Calculated properties

- chalcopyrite MgSiP2 (space group I-42d): DD-r2SCANH calculated band gap 2.2 eV [measured: band gap 2.03 eV (chalcopyrite, 298 K, pseudodirect, E perpendicular to c, photoconductivity)]
- FeInO3 (space group R3m): r2SCAN calculated band gap 1.3 eV
- rutile MgF2 (space group P42/mnm), -2% uniaxial strain along [001]: HSE06 calculated band gap 9.4 eV [measured: unstrained MgF2 (P42/mnm): band gap 12.4 eV (reflectance)]
- SiNBr (space group Pca2₁, No. 29): r2SCAN+rVV10 calculated band gap 5.0 eV
- AlB2-type TaB₂ (space group P6/mmm, No. 191): PBEsol calculated band gap 0.0 eV [measured: band gap 0 eV (metallic, no gap)]
- KCuTe (space group P6₃/mmc, No. 194): HSE06 calculated band gap 1.6 eV
- AlBN₂ (space group P3m1, No. 156): HSE06 calculated band gap 5.5 eV
- NbWTe4, sheet: r2SCAN+SOC calculated band gap 0.0 eV
- Li₂Pt(OH)₆ (space group P3̄, No. 147): HSE06 calculated band gap 4.5 eV
- CuSbPCl (space group P3m1, No. 156): HSEsol calculated band gap 1.0 eV
- KI (space group Fm-3m): HSE06 calculated band gap 4.9 eV [measured: band gap 6.0 eV (rocksalt)]
- L12 ScAl₃, biaxially strained by -3% in the (110) plane: r2SCAN calculated band gap 0.0 eV